Formula, Space group, Case, experimental value, Theory, Remark, Volume [Å³ per atom]
α-MgH₂, -, -, volume 10.27 Å³/atom (diffraction), r²SCAN, -, 10.0
CuCe₂KS₄, Cmcm, -, -, r²SCAN, -, 25.2
orthorhombic SiS2, Ibam, -2.25% uniaxial strain along [010], unstrained SiS2 (Ibam): volume 24.96 Å³/atom (diffraction), rev-vdW-DF2, -, 24.0
YbAgSi, P-62m, -, volume 19.04 Å³/atom (diffraction), r²SCAN, -, 19.8
Cu₅Pt₃, R-3m, -, -, optB88-vdW, -, 13.6
HfScLa₂As₄, P2/m, -, -, r²SCAN, -, 24.4
francisite (BiCu₃O₈Se₂Cl), -, -, volume 14.73 Å³/atom (diffraction), r²SCAN+U+rVV10, -, 14.6
wulfenite (MoPbO₄), I4₁/a, -, volume 14.90 Å³/atom (diffraction), r²SCAN, -, 15.0
ScAl3N4, R3m, -1.5% biaxial strain in the (11-20) plane, -, HSE, -, 11.1
AlSiP, R3m, -, -, r²SCAN, -, 20.5
PdNi₇Fe₄, P-1, -, -, r²SCAN, -, 11.4
GaZn₂Co₅B₂, P4/mbm, -, -, r²SCAN, -, 10.1
AlCdAgTe₃, C222, -, -, r²SCANh, -, 32.0
CdAu₃, I4/mmm, -, CdAu3 (P4/mmm): volume 17.46 Å³/atom (diffraction), r²SCAN, -, 18.0
TaAgK₂Te₄, Fddd, -, -, r²SCAN+rVV10, -, 35.8
Tl2S, R3, -, volume 28.71 Å³/atom (diffraction), LAK, it relaxed far from the starting structure, 35.1
Hf2SnO, Fdd2, at 4 GPa, -, HSE, -, 17.7
AuK₅P₂, R-3m, -, AuK5P2 (P63/mmc): volume 32.18 Å³/atom (diffraction), HSE, -, 30.4
Cs₃Ge₂I₄Cl₃, Imm2, -, -, r²SCAN+rVV10, -, 38.4
Fe3PtNi4, Pmmm, -, -, EAM (force field), -, 11.3
Sr₀.₁₁₄Ba₀.₈₈₆O₂, I4/mmm, randomly mixed alloy, -, r²SCAN, -, 16.3
ZnAg₂GeTe₄, I-4, -, -, HSE06+D3, -, 29.1
ReO3-type ScF₃, -, -, "volume 16.15 Å³/atom (300 K, diffraction)", r²SCAN, -, 16.4
HgCs₂Cl₄, Pnma, -, volume 35.38 Å³/atom (diffraction), r²SCAN, -, 36.7
Y2Ga2Ge, C2/m, -, -, r²SCAN, -, 21.9
Cu₂Mg₂Ca₃P₄, P-3m1, -, -, MACE-MPA-0 (machine-learned potential), -, 19.8
Al₂Co₃Si, P4/mmm, spins alternating (110) planes, -, GGA-PBEsol, -, 11.0
VNbMgO₂F₈, Cm, +3.6% uniaxial strain along [100], -, rVV10, -, 15.3
Sb₄S₃, R-3m, -, -, rev-vdW-DF2, -, 26.3
FeV₂, P-3m1, -, -, r²SCAN, -, 11.9
Ti6Nb2VZn3, Cmmm, -, -, HSE, -, 16.2
CuNa₅N₂, I4/mmm, +0.5% uniaxial strain along [001], -, LDA, -, 21.8